CsRb$_{3}$Pd$_{2}$C$_{4}$ (Cm) by PET-OMAD-S (machine-learned potential) -> transverse speed of sound in a polycrystal 1.800 km/s, elastic Debye temperature 201.6 K
LiSnAsTe (Pca2$_{1}$) by DFT-PBEsol -> formation energy -0.36 eV per atom
TlScMo$_{2}$O$_{8}$ (P$\bar{3}$m1) by DFT-r2SCAN -> density 4.35 g/cm³, energy above competing phases 7 meV/atom, cohesive energy 5.73 eV/atom
BaU$_{2}$O$_{7}$ (I4/mmm) by r2SCAN+rVV10 -> formation energy -3.27 eV per atom [experiment: BaU2O7 (I41/amd): formation enthalpy = -3237.2 kJ/mol (298.15 K, solution calorimetry)]
Sn$_{4}$Sb$_{3}$ (R$\bar{3}$m) by r2SCAN+rVV10 -> net magnetic moment 0.00 μB per atom
spinel CuIn$_{5}$S$_{8}$ by r2SCAN+rVV10 -> density 4.87 g/cm³, energy above competing phases -15 meV/atom, cohesive energy 3.75 eV/atom [experiment: Cu0.5In2.5S4 (alloy, spinel, Fd-3m): density = 4.85 g/cm³ (X-ray density)]
Ca$_{4}$ZrPt$_{2}$Ag$_{2}$ (I4/mmm), wavelength: 633, thickness: 10 by PBEsol, for the best-conducting or the mean polarisation (remark: above a zero of ε1 at 3.19 eV that is too damped to count) -> energy of the lowest plasmon for the best-conducting or the mean polarisation 10.66 eV
AlB2-type VB$_{2}$ (P6/mmm), -0.75% uniaxial strain along [11-20] by DFT-PBEsol -> mean transverse strain 0.142 %
K$_{3}$Cu$_{6}$S$_{7}$ (P$\bar{4}$m2) by DFT-r2SCAN -> net magnetic moment 0.00 μB per atom
Ni$_{2}$CoCl$_{6}$ (P$\bar{3}$1m) by DFT-PBE -> density 3.00 g/cm³, energy above competing phases 3 meV/atom, cohesive energy 3.22 eV/atom
Ta$_{2}$CS, (11-20) film, about 8 Å thick (on the ordered crystal's own axes) by r2SCAN+SOC -> density of states within about 0.2 eV of the Fermi level 0.433 states/eV per atom
Hg2TaOF5 (P1) by r2SCAN+D4 -> density 7.50 g/cm³, energy above competing phases -29 meV/atom
Sc$_{3}$ZnC (Pm$\bar{3}$m) by DFT-PBEsol -> lowest optical phonon at the zone centre (negative if imaginary) 111.6 cm⁻¹
Ta2TiC3 (P-3m1) by DFT-r2SCAN -> resistivity at 300 K 18.8 μΩ cm
LuHg2 (P6/mmm) by r2SCAN+rVV10, for the best-conducting or the mean polarisation -> energy of the lowest plasmon for the best-conducting or the mean polarisation 11.15 eV
Fe$_{2}$O$_{3}$·5H$_{2}$O (C2) by r2SCAN+rVV10 -> largest atomic moment 3.61 μB, magnetisation 0.00 T, lead of parallel spins over the best other order -303 meV per magnetic atom
cubic Sc$_{2}$O$_{3}$, gap: HSE06, wavelength: 589, thickness: 500 by r2SCAN+rVV10 with independent particles and HSE06's gap -> spread of the onset of absorption between polarisations 0.00 eV, absorption coefficient at 589 nm 0.00 per μm, electronic permittivity by independent particles 3.92, Abbe number 41.2 [experiment: electronic permittivity = 4 (square of refractive index)]
InHfTaN4 (Ima2) by DFT-r2SCAN -> electronic permittivity 8.26, lowest optical vibration at Γ 39 cm⁻¹, highest vibration at Γ, with the longitudinal shift 792 cm⁻¹, mean frequency of the polar vibrations 186 cm⁻¹
NiCl (Fm$\bar{3}$m) by SevenNet-0 (machine-learned potential) -> formation energy 0.03 eV per atom
LaGaO3 (Pm-3m) by DFT-r2SCAN -> density 7.31 g/cm³, cohesive energy 5.98 eV/atom [experiment: LaGaO3 (perovskite, Pnma): density = 7.208 g/cm³ (from unit-cell volume)]
CdO (Fm-3m), +1.5% biaxial strain in the (111) plane by DFT-PBEsol (remark: without LO-TO splitting) -> highest zone-center phonon frequency 244 cm⁻¹ [experiment: unstrained CdO (rocksalt, Fm-3m): highest zone-centre phonon = 262 cm⁻¹ (infrared measurements)]
CaTiN$_{2}$ (P4/nmm) by rev-vdW-DF2 -> formation energy -1.58 eV per atom
Ti$_{2}$Cr$_{3}$Si (P6$_{3}$/mmc) by DFT-r2SCAN -> density 5.86 g/cm³, energy above competing phases 140 meV/atom, cohesive energy 4.30 eV/atom, states at Fermi level 0.89 per eV per atom
WS$_{2}$ doped to 10^20.65 cm⁻³ with niobium, grown at 1100 °C in 10^−3 bar of hydrogen with the anion chemical potential a fraction 0.8 of the way from the anion-poor to the anion-rich limit, and subsequently annealed at 775 °C by r2SCAN (remark: hydrogen from H2 or its compound with the anion, whichever gives it the lower chemical potential) -> log10 of the holes per cm³ 20.65, log10 of the solubility per cm³ 20.87, supersaturation -0.171 eV
Ba$_{2}$NH (R$\bar{3}$m) by r2SCAN+rVV10 -> formation energy -0.72 eV per atom
CuSnO$_{2}$ (P4mm), sheet, 1 layer by PBE+D3(BJ) (remark: doubtful) -> cleavage energy 0.38 J/m²
NiMnIn2O6 (P21/c) by r2SCAN+U -> bulk modulus 194 GPa
KTcBr5 (C2/m) by r2SCAN+rVV10 -> volume 29.7 Å³ per atom
Zn$_{4}$Te$_{3}$Se (P$\bar{4}$3m) by DFT-PBEsol (remark: doubtful) -> static dielectric constant 11.5
LiAuF$_{4}$ (C2/c) by DFT-r2SCAN -> volume 12.8 Å³ per atom [experiment: volume = 12.22 Å³/atom (diffraction)]
NiAs-type TiSb by DFT-r2SCAN -> plasma energy in r2SCAN 2.92 eV, resistivity at 300 K of a square wire 8 nm wide in r2SCAN 24.9 μΩ cm, phonon-limited resistivity at 77 K by Ziman's formula in r2SCAN 5.31 μΩ cm, rise of the phonon-limited resistivity with temperature at 300 K in r2SCAN 0.37 % per K, Drude lifetime of the electrons at 300 K in r2SCAN 16.0 fs, ratio of the highest to the lowest resistivity by direction 4.09
rock-salt CaSe (Fm$\bar{3}$m), at 6 GPa by DFT-PBE -> theoretical band gap 1.71 eV [experiment: CaSe (NaCl structure, Fm-3m) at ambient pressure: band gap = 3.85 eV (2 K, indirect, X-Gamma)]